First-principles data

strontium calcium oxide (SrCa₂O₃) (space group P3̄m1, #164)
functional: DFT-r2SCAN
orientationally averaged effective hole mass (harmonic average): 0.882 m_e

NdB3O6 (space group C2/c), Zr on Nd's site
functional: r2SCAN with HSE06 band edges
ZPL for capture of a valence-band hole (initial charge state 0): 4.71 eV
Franck-Condon shift dFC for capture of a hole by a center of charge 0: 1.05 eV
average vibrational quantum for hole capture by a center of charge 0: 88 meV
Huang–Rhys factor (lower bound) for hole capture in the 0 charge state: 11.9
ΔEb (classical, nonradiative hole capture, q = 0): 3.20 eV
PL peak position for radiative hole capture by the 0 charge state: 3.66 eV

cesium sodium plutonium bromide (Cs₂NaPuBr₆) (space group Fm3̄m, #225)
functional: r2SCAN+U
E_f: -2.03 eV atom⁻¹

intermetallic LaAu₃Sn₂ (space group Immm, #71)
functional: DFT-r2SCAN
400–700 nm absorption cross section per volume of a sphere in water in the small-particle limit: 19 μm²/μm³
700–1350 nm absorption cross section per volume of a sphere in water in the small-particle limit: 3.6 μm²/μm³

calcium chromium oxide (CaCr₄O₈) (space group R3̄m, #166)
functional: r2SCAN+U
net magnetization: 0.72 T
spin polarization P at the Fermi energy: 100 %

Ti₆ON₂ (space group P3̄1m, #162)
functional: r2SCAN with the coupling to phonons
Sommerfeld constant from r2SCAN with any spin-orbit coupling correction included: 17.86 mJ/(mol K²)

TeSe2 (space group R-3m), N on Se's site
functional: r2SCAN+rVV10 with HSE06 band edges
ε(+3/-1) − Ev: 0.12 eV
Ec − ε(+3/-1): 0.29 eV

lanthanum selenide (La₁₀Se₁₉) (space group P4₂/n, #86), Br dopant on a Se site (BrSe), Wyckoff 2a (0.25, 0.25, 0.25), at the chemical potential limit that most favors the defect
functional: r2SCAN+rVV10 with HSE06 band edges
midgap formation energy: 0.14 eV

promethium terbium holmium nitride (PmTb₂HoN₄) (space group P2/m, #10)
functional: DFT-r2SCAN
hole effective mass along the b axis: 0.45 m_e
[101] hole mass: 0.46 m_e
[101̄] hole mass: 0.54 m_e

Hf₂S₃Se (space group Cm, #8)
functional: GW (G0W0 from HSE06)
calculated band gap: 2.49 eV

sodium tantalum telluride (NaTaTe₂) (space group P2₁/m, #11), (101̄) surface
functional: r2SCAN+rVV10
surface energy σ: 0.42 J/m2

intermetallic WMoBe₄ (space group P3̄m1, #164)
functional: DFT-r2SCAN
ε2^inter(0.5 eV): 51
ε2^inter(0.75 eV): 38
ε2^inter(1 eV): 31
ε2^inter(1.25 eV): 37
ε2^inter(1.5 eV): 35
ε2^inter(2 eV): 29

Y₂H₂IBr₃ (space group P3m1, #156)
functional: r2SCAN+rVV10
VB1–VB2 splitting: 0.00 eV

barium yttrium aluminum oxide (Ba₆Y₂Al₄O₁₅) (space group P2/c, #13)
functional: DFT-r2SCAN
calculated band gap: 4.58 eV

Ga1.5B0.5Se3 (space group Cc), random alloy
functional: DFT-r2SCAN
⟨dNN(Ga–Se)⟩: 2.43 Å
⟨dNN(B–Se)⟩: 2.11 Å

lanthanum erbium sulfide (LaErS₃) (space group P2₁/m, #11), (100) surface, top layer S, then Er (out of ErS), S (out of ErS) and LaS, from the bulk band edges
functional: DFT-HSE06
remark: 4f levels left out
surface electron affinity (EA): 4.34 eV

WRbOBr₄ (space group C2/m, #12)
functional: DFT-HSE06
calculated electronic band gap of a single layer: 1.34 eV

AgCd2GaS4 (space group Pmn21), holes
functional: r2SCAN + SOC
900 K Seebeck coefficient when doped to 1e+18 carriers per cubic centimeter: 735 μV/K
900 K Seebeck coefficient when doped to 1e+19 carriers per cubic centimeter: 538 μV/K
900 K Seebeck coefficient when doped to 1e+20 carriers per cubic centimeter: 342 μV/K
900 K Seebeck coefficient when doped to 1e+21 carriers per cubic centimeter: 163 μV/K

LiK₃P₂O₇ (space group C222₁, #20), CB electrons
functional: r2SCAN + SOC
600 K Seebeck coefficient when doped to 1e+18 carriers per cubic centimeter: -499 μV/K
600 K Seebeck coefficient when doped to 1e+19 carriers per cubic centimeter: -304 μV/K
600 K Seebeck coefficient when doped to 1e+20 carriers per cubic centimeter: -130 μV/K

yttrium scandium indium selenide (YSc₂In₃Se₆) (space group C2/m, #12)
functional: r2SCAN+rVV10
Pugh's ratio B/G: 1.70
longitudinal elastic wave velocity (vl): 3.93 km/s
transverse elastic wave velocity vt: 2.25 km/s
average acoustic velocity: 2.50 km/s
Debye temperature: 251 K
minimal lattice thermal conductivity (k_min): 0.53 W/m-K

EuSr₂TeO₆ (space group P2₁/c, #14)
functional: DFT-r2SCAN
Sr 4d projected DOS at the Fermi level (states/eV per Sr atom): 0.004
Eu 5d projected DOS at the Fermi level (states/eV per Eu atom): 0.002
Eu 4f projected DOS at the Fermi level (states/eV per Eu atom): 0.99
Te 5s projected DOS at the Fermi level (states/eV per Te atom): 0.005
Te 5p projected DOS at the Fermi level (states/eV per Te atom): 0.002
O 2p projected DOS at the Fermi level (states/eV per O atom): 0.004

NaHSe (space group P2₁/m, #11)
functional: DFT (LDA)
remark: without LO-TO splitting
highest-frequency Γ mode without LO–TO splitting: 2154 1/cm

TaMgYSrO₆ (space group P1̄, #2)
functional: a hybrid's calculation of manganese's light (HSE06 ΔSCF on r2SCAN+U's structure, scaled to measurement)
Mn²⁺ emission energy: 1.6 eV

AlBNP (space group Pmc21), -1.5% biaxial strain in the (100) plane
functional: PBE0
calculated band gap: 2.28 eV

InNb₄SiC₂ (space group P6̄m2, #187)
functional: DFT-r2SCAN
number of 3p electrons per silicon atom in filled states: 2.7
occupied Si 3p band centre relative to EF: -3.21 eV
number of 2p electrons per carbon atom in filled states: 3.1
occupied C 2p band centre relative to EF: -4.63 eV

manganese gold fluoride (MnAu₂F₈) (space group P1̄, #2)
functional: r2SCAN+U+rVV10 shifted to the HSE06 gap
refractive index at 589 nm for light polarized at 42° to b: 0.62
n(589 nm) at 47° from the a axis: 1.60
589 nm refractive index for polarization 43° off the c-axis: 1.82

Zn2GaO2N (space group Cmc21), electrons
functional: r2SCAN + SOC
maximum S²σ/τ at 300 K: 1.7 ×10¹⁰ W/(m K² s)
maximum S²σ/τ at 600 K: 4.8 ×10¹⁰ W/(m K² s)
maximum S²σ/τ at 900 K: 8.7 ×10¹⁰ W/(m K² s)

Cu3Au-type Ir₃Zr(110) slab, top layer half a layer of Ir, then ZrIr
functional: DFT-r2SCAN
work function Φ: 4.39 eV

Bi₄CaSi₃O₁₃ (space group P6₃, #173), T = 300 K
functional: DFT-r2SCAN
frequency at 50% cumulative lattice thermal conductivity for 100 nm grains: 44 1/cm
frequency at 90% cumulative lattice thermal conductivity for 100 nm grains: 366 1/cm

Ba₄As₂O(001) [I4/mmm] on top of Sb₂Te₃(0001) [R3̄m]
functional: r2SCAN+rVV10
ideal work of separation: 0.509 J/m2
minimum atom–atom distance between film and substrate: 3.56 Å
interface dipole: -1.42 eV

intermetallic Tl₈Bi (space group I4/mmm, #139)
functional: DFT-r2SCAN
unscreened Drude ħω_p: 5.76 eV
lowest principal unscreened plasma frequency: 5.55 eV
ħω of the lowest plasmon: 10.30 eV
localized surface plasmon resonance quality factor −ε1/ε2 at 633 nm: 0.86
solar absorptance αs (opaque): 23 %
T_lum (film thickness 10 nm): 21 %

RuTaO4 (space group I41md)
functional: DFT-r2SCAN
average QTAIM charge of Ru: 1.62 e
average QTAIM charge of Ta: 2.98 e
average QTAIM charge of O: -1.15 e